First-principles data

## Ti4Ta2Ga2C5 [#164]
r²SCAN results
average volume per atom: 12.3 A^3/atom

## CeCo2Ni3 [#65]
r²SCAN results
average volume per atom: 13.6 A^3/atom

## GaAlSb2 [#115], +2.25% biaxial strain in the (001) plane
LDA results
average volume per atom: 28.7 A^3/atom

## Li2Zn2AsP [#115], 2 + 2 superlattice
LDA results
average volume per atom: 15.5 A^3/atom

## fluorite-type LaH2 [Fm-3m], -1.5% biaxial strain in the (001) plane
PET-MAD-S 1.6 (machine-learned potential) results
average volume per atom: 15.0 A^3/atom
measured: unstrained LaH2 (Fm-3m): volume 15.17 Å³/atom (diffraction)

## K2NbVCl6 [#12]
r2SCAN+U results
average volume per atom: 25.9 A^3/atom

## Cu2TiGa [Fm-3m]
r2SCAN+rVV10 results
average volume per atom: 13.1 A^3/atom

## KY5Ag4O10 [R-3m]
r²SCAN results
average volume per atom: 16.4 A^3/atom

## strontium bromoiodide [#57]
r2SCAN+rVV10 results
average volume per atom: 35.6 A^3/atom

## MoCoB [#62]
r²SCAN results
average volume per atom: 10.1 A^3/atom
measured: volume 10.39 Å³/atom (diffraction)

## Ag3AsS3 [R3c], +3% uniaxial strain along [0001]
GGA-PBEsol results
average volume per atom: 20.6 A^3/atom
measured: unstrained Ag3AsS3 (R3c): volume 20.85 Å³/atom (63 K, diffraction)

## 1T-platinum ditelluride
vdW-DF-cx results
average volume per atom: 24.5 A^3/atom
measured: volume 24.43 Å³/atom (diffraction)